DFT results

Crystal & Space group & System & Functional & Mean atomic volume [Å^3/atom] & lab value \\
\hline
trigonal FeMnCo$_{2}$Ni$_{8}$ & P-31m, #162 & - & PBEsol & 10.6 & - \\
triclinic phosphorus(III) chloride & P-1, #2 & - & HSE06+D3(BJ) & 28.0 & - \\
Ca1 Mn1 P2 & P4/nmm & - & r2SCAN & 18.8 & - \\
tetragonal BeZnSn$_{2}$As$_{4}$ & I-4, #82 & - & BEEF-vdW & 24.9 & - \\
rhombohedral HgIn$_{4}$Sb$_{4}$S & R3m, #160 & +1% axial strain in the [1-100] direction & r2SCAN & 33.7 & - \\
orthorhombic Y$_{2}$AgSi$_{3}$ & Fmmm, #69 & - & r2SCAN & 19.9 & - \\
cubic TaIr$_{2}$ & Fd-3m, #227 & - & r²SCAN+rVV10 & 15.7 & - \\
triclinic BiSnGeO$_{5}$ & P1, #1 & - & r²SCAN+rVV10 & 12.6 & - \\
cubic LaPd$_{4}$Sn$_{12}$ & Im-3, #204 & - & PBEsol & 24.2 & - \\
orthorhombic KNa$_{2}$PtO$_{2}$ & Pnnm, #58 & - & r2SCAN & 17.9 & - \\
tetragonal Hf$_{5}$NbRh$_{4}$ & P4/mmm, #123 & - & r2SCAN & 17.7 & - \\
tetragonal Co$_{2}$NbIn & P4/mmm, #123 & - & r2SCAN & 15.0 & - \\
C14 TiZn$_{2}$ & P6$_{3}$/mmc, #194 & treated as non-magnetic & r2SCAN & 14.6 & TiZn2 (P63/mmc): volume 15.19 Å³/atom (diffraction) \\
Hf2S3Te & P3m1 & - & vdW-DF-C09 & 22.9 & - \\
trigonal Co$_{7}$Al$_{2}$ & P-3m1, #164 & FM state & PBEsol & 10.9 & - \\
tetragonal SrAgAuGe & I4/mmm, #139 & - & r2SCAN & 23.5 & - \\
MgSiO3 & R32 & - & PET-OMat-S (machine-learned potential) & 8.9 & MgSiO3 (Pbca): volume 10.42 Å³/atom (diffraction) \\
orthorhombic FeC$_{4}$O$_{4}$ & Ibam, #72 & - & rev-vdW-DF2 & 14.0 & - \\
NbMoSi4 & C2/m & at 1.5 GPa & r²SCAN+D3(BJ) & 13.7 & - \\
tetragonal NbNi$_{2}$Cu & I4/mmm, #139 & - & r²SCAN-L & 12.6 & - \\
Ti4Ag3 & I4/mmm & - & r2SCAN & 17.1 & - \\
InCuGa2Te4 & I-42m & - & PBEsol & 30.6 & - \\
triclinic GaAlSTeSe & P1, #1 & P1-type order, 71% pairs of dissimilar atoms & HSE06 & 26.9 & - \\
Sc2InSe & R3m & - & r2SCAN & 22.6 & - \\